First-principles data

Compound	Space group	Case	observed	Functional	Average linear thermal expansion coefficient at 300 K [×10⁻⁶ K⁻¹]	Grüneisen γ(300 K)	C_p(300 K) [J/(mol K)]	S at 298.15 K [J/(mol K)]
B2 SiRu	-	-	-	PET-OMAD-S (machine-learned potential)	9.691	2.422	45.32	49.96
Al3Ag	Pm-3m	-	-	DFT (PBEsol)	22.33	2.566	99.28	139.32
lithium metal (Li)	Im-3m	P = 1 GPa	Li (Im-3m) at ambient pressure: linear thermal expansion coefficient = 46 10⁻⁶/K (298 K, CRC Handbook value), Grüneisen parameter = 0.93 (thermal expansion); Li (bcc (A2), Im-3m) at ambient pressure: standard entropy = 28.03 J/(mol K) (298 K); Li (bcc, Im-3m) at ambient pressure: heat capacity = 5.66 cal/(mol K) (293 K)	DFT (PBEsol)	32.18	0.815	23.14	26.50
rock-salt rubidium chloride (RbCl)	-	-	linear thermal expansion coefficient = 36 10⁻⁶/K (300 K), Grüneisen parameter = 0 (NaCl structure, low-temperature limit (T to 0 K)), heat capacity = 52.41 J/(mol K) (298 K), standard entropy = 95.9 J/(mol K) (B1, 298.15 K)	DFT (PBE)	42.01	1.654	52.18	98.44
Sr₃Ga₃Si₂GeH₃	R3	-	-	DFT (PBEsol)	13.76	1.197	230.6	316.8
AlB2-type LuB2	P6/mmm	-	-	DFT (PBEsol)	5.981	1.253	53.31	49.89
SrCaCd₄P₄	C2/m	-	-	DFT (PBEsol)	13.69	1.456	238.7	355.6
CuIr₃	Pm-3m	-	-	PET-OMAD-S (machine-learned potential)	8.954	2.712	98.12	151.28
Na₄I₃Br	Pm-3m	-	-	PET-OMAD-S (machine-learned potential)	51.10	2.017	213.92	392.64
AlB2-type VB2	P6/mmm	-	linear thermal expansion coefficient = 7.6 10⁻⁶/K, heat capacity = 46.98 J/(mol K) (AlB2 type), standard entropy = 30.12 J/(mol K) (298.15 K)	DFT (PBEsol)	5.383	1.468	45.60	30.75
rock-salt scandium antimonide (ScSb)	Fm-3m	-	-	DFT (PBEsol)	11.01	1.475	48.04	70.12
body-centered cubic vanadium (V)	-	-	linear thermal expansion coefficient = 8.3 10⁻⁶/K (bcc, 296 to 373 K), Grüneisen parameter = 1.29, heat capacity = 24.8 J/(mol K) (bcc, 298 K), standard entropy = 28.9 J/(mol K) (bcc, 298 K)	DFT (PBEsol)	8.075	1.537	24.59	30.00
Zr₃ScN₄	Pm-3m	-	-	DFT (PBEsol)	6.180	1.725	157.28	138.08
beta-nickel monoaluminide (NiAl)	-	-	linear thermal expansion coefficient = 13.5 10⁻⁶/K (polycrystal, 293 to 473 K, push-rod dilatometry), heat capacity = 10.984 cal/(mol K) (298 K), standard entropy = 12.93 cal/(mol K) (CsCl type, 298 K)	PET-OMAD-S (machine-learned potential)	14.04	2.071	45.90	52.92
antifluorite lithia (Li2O)	-	-	linear thermal expansion coefficient = 33.6 10⁻⁶/K (298 to 1273 K), heat capacity = 54.1 J/(mol K) (298 K), standard entropy = 37.7 J/(mol K) (cubic, 298 K)	DFT (PBEsol)	18.94	1.338	53.37	36.06
rock-salt calcium sulphide (CaS)	Fm-3m	-	linear thermal expansion coefficient = 17 10⁻⁶/K (rock salt, 298 K), heat capacity = 47.4 J/(mol K) (300 K), standard entropy = 13.5 cal/(mol K) (crystalline solid, 298.15 K, low-temperature calorimetry)	DFT (PBEsol)	13.40	1.456	46.80	55.88
BaZn	R-3m	-	-	PET-OMAD-S (machine-learned potential)	22.45	1.221	50.58	106.16
Cu	Fm-3m	-	linear thermal expansion coefficient = 17 10⁻⁶/K (annealed), Grüneisen parameter = 1.96 (fcc), heat capacity = 24.5 J/(mol K) (fcc, 293 K), standard entropy = 33 J/(mol K) (298 K)	PET-OMAD-S (machine-learned potential)	15.73	2.082	24.20	31.74
rock-salt CaSe	Fm-3m	-	heat capacity = 11.5 cal/(mol K) (298.15 K), standard entropy = 67 J/(mol K) (single crystal, 298 K)	DFT (LDA)	13.63	1.454	48.18	67.62
HfTi₃B₈	P6/mmm	-	-	PET-OMAD-S (machine-learned potential)	5.939	1.361	185.4	130.4
YPbS2	P4/mmm	-	-	PET-OMAD-S (machine-learned potential)	14.76	1.939	97.40	151.36
CaMgS₂	P4/mmm	-	-	DFT (PBE)	22.18	2.290	96.44	119.40
diamond cubic tin (Sn)	-	-	linear thermal expansion coefficient = 4.7 10⁻⁶/K (295 K, X-ray powder diffraction), heat capacity = 25.77 J/(mol K) (grey, 298.15 K), standard entropy = 44.14 J/(mol K) (grey, 298 K); Sn (I41/amd): Grüneisen parameter = 2.11 (293 K)	PET-OMAD-S (machine-learned potential)	4.916	0.535	24.22	45.04
Mg₅Cd	P-62m	-	-	DFT (PBEsol)	24.24	1.651	148.20	206.52
bcc niobium metal (Nb)	-	P = 6 GPa	Nb (Im-3m) at ambient pressure: linear thermal expansion coefficient = 7.1 10⁻⁶/K (295 K), heat capacity = 25.1 J/(mol K) (300 K); Nb (bcc, Im-3m) at ambient pressure: Grüneisen parameter = 1.59, standard entropy = 36.4 J/(mol K) (298.15 K)	DFT (PBE)	6.585	1.602	25.01	35.10
MoW₃	Fm-3m	-	-	PET-OMAD-S (machine-learned potential)	5.210	1.784	95.32	130.20
B1 zirconium mononitride (ZrN)	-	-	linear thermal expansion coefficient = 7 10⁻⁶/K (ceramic), heat capacity = 40.56 J/(mol K) (300 K), standard entropy = 38.9 J/(mol K) (cubic, 298 K)	PET-OMAD-S (machine-learned potential)	6.817	1.773	39.70	38.60
rock-salt magnesium sulphide (MgS)	-	-	linear thermal expansion coefficient = 14.6 10⁻⁶/K (cubic), heat capacity = 45.6 J/(mol K) (298.15 K, evaluated compilation), standard entropy = 50.33 J/(mol K) (298.15 K)	DFT (PBE)	16.32	1.724	46.48	51.94
AlB2-type ScB2	P6/mmm	-	linear thermal expansion coefficient = 7.1 10⁻⁶/K (293 to 873 K, average over directions)	DFT (PBEsol)	5.651	1.241	48.78	33.09
rock-salt LiBr	Fm-3m	-	linear thermal expansion coefficient = 48.9 10⁻⁶/K (295 K, compiled room-temperature measurements), Grüneisen parameter = 1.7 (298 K, thermal expansion), heat capacity = 48.9 J/(mol K) (300 K), standard entropy = 74.27 J/(mol K) (298.15 K)	PET-OMAD-S (machine-learned potential)	38.50	1.739	49.96	72.46
NiRu₂Al₃	P-3m1	-	-	DFT (PBEsol)	8.182	1.745	133.98	142.26
zinc-blende gallium(III) arsenide (GaAs)	-	-	linear thermal expansion coefficient = 5.9 10⁻⁶/K (cubic), Grüneisen parameter = 0.75 (high-temperature value, thermal expansion), heat capacity = 50.6 J/(mol K) (zincblende, 300 K), standard entropy = 15.35 cal/(mol K) (298 K)	DFT (PBEsol)	6.065	0.744	46.68	66.20